Computed values

We ran revPBE+D3 on CeCoIn5 in No. 123 and found that its magnetization M is 0.12 μB per atom.
When InGa2Sb2As in Imm2 is calculated with PET-OMAD-S (machine-learned potential), the formation energy per atom is -0.15 eV per atom.
When YMn7O12 in Im-3 is calculated with r2SCAN, the computed energy gap is 0.00 eV.
When CuAl2 in No. 11 is calculated with r2SCAN, the D(E) averaged from about 0.2 eV below to about 0.2 eV above EF is 0.274 states/eV per atom, the direction-averaged Drude plasma frequency is 7.674 eV and the product of resistivity and electron mean free path, averaged over directions is 9.359 10⁻¹⁶ Ω m².
When In3AlN3Sb in Cm is calculated with PBEsol, the formation energy per atom is -0.02 eV per atom.
We ran TM on Ru2CoCu in R-3m and found that its D(E) averaged from about 0.2 eV below to about 0.2 eV above EF is 1.184 states/eV per atom, its avg. Fermi velocity vF is 3.533 10⁵ m/s, its spin polarisation of the electronic states near the Fermi level is -2.89 % and its highest spin moment of any atom is 1.379 μB.
When FePt2Be in No. 123 is calculated with r2SCAN, the formation energy per atom is -0.57 eV per atom.
In experiments on Mn3Al2Si3O12 (Ia-3d), the C11 is 309.5 GPa (spessartite, garnet, single crystal, 298 K, 95 mol% spessartite), the C12 is 114 GPa (295 K, Brillouin scattering) and the C44 is 95.2 GPa (spessartite, garnet, single crystal, 298 K, 95 mol% spessartite). We ran r²SCAN+U on Mn3Al2Si3O12 in No. 230 and found that its elastic modulus c11 is 309 GPa, its elastic modulus c12 is 113 GPa and its elastic modulus c44 is 93.1 GPa.
When Ni substituting for Pt in CoPt3 in Pm-3m (1 in 24) is calculated with HSE06, the D(E) averaged from about 0.4 eV below to about 0.4 eV above EF is 0.511 states/eV per atom, the spin polarisation of the electronic states near the Fermi level is -7.65 % and the highest spin moment of any atom is 2.485 μB.
We ran r2SCAN on ilmenite-type ZnSiO3 in R-3 (at 300 K) and found that its 50% quantile of the κL-weighted phonon frequency distribution for a 100 nm grain size is 115 1/cm and its 90% quantile of the κL-weighted phonon frequency distribution for a 100 nm grain size is 448 1/cm.
We ran r²SCAN+rVV10 on Te2Se in No. 164 and found that its average partial charge on tellurium by Bader partitioning is 0.23 e and its average partial charge on selenium by Bader partitioning is -0.45 e.
We ran WC on MnCoZn2 in I4/mmm (at 9 GPa) and found that its computed energy gap is 0.00 eV.